Formula, Space group, System, experiment, Functional, Remark, Sommerfeld constant [mJ/(mol K²)]
triclinic NbNi5, "P-1, #2", -, -, PBEsol+DMFT, -, 13.464
Sc4ZrTiO2, P-6m2, 1 + 1 superlattice, -, PBEsol+DMFT, "doubtful: the k-mesh, or the interpolation on it, may be too coarse", 21.656
orthorhombic Se2V, "Pbca, #61", lattice parameters set to HfSe2 values, -, PBEsol+DMFT, -, 40.56
monoclinic HfOTi, "P2/m, #10", "(1,1) superlattice", -, PBEsol+DMFT, -, 2.511
orthorhombic Mn3P, "Cmcm, #63", -, Mn3P (I-4): Sommerfeld coefficient 104 mJ/(mol K²), PBEsol+DMFT, -, 58.40
orthorhombic B4TiY, "Pmmm, #47", -, -, PBEsol+DMFT, -, 3.774
cubic HfNiZn2, "F-43m, #216", -, -, PBEsol+DMFT, -, 4.336
TiPdAu2, Pmmn, "(100) surface, 7.0 Å film", -, PBEsol+DMFT, -, 11.288